Calculated properties

Formula; Space group; Case; measured; Theory; Remark; Result
Li6Ho(BO3)3; P21/c; F on O's site, site 4e at 0.41 0.55 0.32; -; r²SCAN with HSE06 band edges; -; "E_ZPL (hole capture, initial charge -1) 4.77 eV; reorganization energy for hole capture by the q = -1 defect 2.05 eV; mean phonon energy ħω for hole capture at q = -1 86 meV; lower limit of the Huang-Rhys parameter for hole capture at q = -1 23.9; classical barrier for nonradiative hole capture in charge state -1 0.90 eV; Eem (radiative h⁺ capture, initial charge -1) 2.72 eV"
amorphous Ta52Ga35Nb13 oxide; -; -; -; r²SCAN+rVV10; a learned potential made the glass; "high-frequency dielectric constant ε∞ 3.93; static dielectric constant 15.3"
γ-BiB3O6; -; Cl incorporated on the O sublattice, on the 4e position, fractional coordinates 0.23, 0.58, 0.94; -; r²SCAN with HSE06 band edges; further charges may be stable; PL band width W(300 K) for hole capture by the 0 state 0.69 eV
BiAg4Sb; F-43m; -; -; r²SCAN+rVV10; doubtful; near-Fermi-level density of states (DOS, window half-width ≈ 0.4 eV) 0.398 states/eV per atom
TaIBr4; Pmmn; -; -; r2SCAN meta-GGA; -; formation energy -0.94 eV atom⁻¹
Ti3Sn7O20; Cmmm; -; -; HSE06 hybrid DFT; -; "high-frequency relative permittivity 4.43; RI 2.10; n_max − n_min 0.135; reflectance in the transparent region below the gap 0.126; optical polarizability 44.3 Å³ per formula unit"
C2H8ClNOGe; P-1; -; -; rVV10; -; formation energy -0.24 eV atom⁻¹
Ti4HfS4Se6; P3m1; -; -; HSE06+D3(BJ); without LO-TO splitting; maximum zone-center phonon frequency (no LO-TO splitting) 399 1/cm
AgMg2NpO6; R3; -; -; r²SCAN shifted to the HSE06 gap; -; "computed blueshift of the absorption onset from the bandgap 0.07 eV; direct absorption onset at α = 10 μm⁻¹ 2.08 eV; α at 589 nm (direct transitions only) 21 per μm; photovoltaic efficiency limit of a 0.5 μm film from direct optical transitions 14.0 %"
InAu4Y2Ca; R-3m; -; -; r2SCAN meta-GGA; -; ρλ product along the least favorable axis 19.7 ×10⁻¹⁶ Ω m²
lambda-MnO2; -; -; MnO2 (P42/mnm): ordered moment = 2.34 μB (for Mn); HSE06 hybrid DFT; -; maximum magnitude of the atomic-sphere moment μ(Mn) 2.70 μB
InSb2Se; -; neutral In vacancy in a sheet, calculated in a cell of 36 atoms; -; TM; -; near-Fermi-level density of states (DOS, window half-width ≈ 0.4 eV) 0.365 states/eV per atom
C12H38B4N2O6; P-1; -; -; r²SCAN+rVV10; -; "pressure derivative of the band gap 58.7 meV/GPa; computed change in band gap per unit volumetric strain -0.65 eV; computed change in the smallest direct energy gap per unit volumetric strain -0.88 eV; bulk modulus (K) 11.1 GPa"
GaInSTe; P-3m1; nanosheet, 2 ML; -; r²SCAN+D3(BJ); -; cleavage energy 0.30 J/m2
PdRhCa2; P4/mmm; -; -; r2SCAN meta-GGA; -; "electric field gradient (EFG) Vzz at calcium nuclei 0.79 ×10²¹ V/m²; quadrupole asymmetry parameter for calcium 0.00; Ca quadrupolar coupling constant CQ (absolute value) 0.778 MHz; highest pure quadrupole resonance frequency of calcium 0.167 MHz; electric field gradient (EFG) Vzz at rhodium nuclei 1.09 ×10²¹ V/m²; quadrupole asymmetry parameter for rhodium 0.00"
SnZnCu2S4; I-4; Al incorporated on the Zn sublattice, at the allowed chemical potentials that minimize its formation energy; -; r²SCAN with HSE06 band edges; further charges may be stable; "defect formation energy at the valence band maximum (q = +1) -0.24 eV; defect formation energy at the valence band maximum (q = 0) 1.05 eV"
BiSnSb; P3m1; -; -; r²SCAN+rVV10; -; "ε1 at 633 nm -37; Im(ε) at 633 nm 8.9"
GaRhCoHf; F-43m; -; -; r2SCAN meta-GGA; -; cell volume per atom 14.6 Å3/atom
Al3Re4; I4/mmm; -; -; r2SCAN meta-GGA; -; formation energy -0.33 eV atom⁻¹
PdV5; Cmmm; at p = 3 GPa; -; HSE06 hybrid DFT; -; wavenumber of the lowest-lying optical phonon at the Brillouin zone centre (negative if imaginary) 154.1 1/cm
Cu3Au(100) (Pm-3m)/distrontium silicide (001) (Pnma) interface, lattice match 2; -; -; -; r²SCAN+rVV10; -; "shortest film–substrate distance 2.44 Å; dipole potential step across the interface 2.40 eV"
MoCa6O8; I4/mmm; -; -; r²SCAN+U; -; in-plane (ab) hole effective mass 38 m_0
GaTi2C MAX phase; P6_3/mmc; As incorporated on the Ga sublattice, site fraction 1/8; -; DFT (PBEsol); -; near-Fermi-level density of states (DOS, window half-width ≈ 0.4 eV) 0.356 states/eV per atom
AlNaS2; P-4m2; -; -; DFT (PBEsol); -; static εr 6.5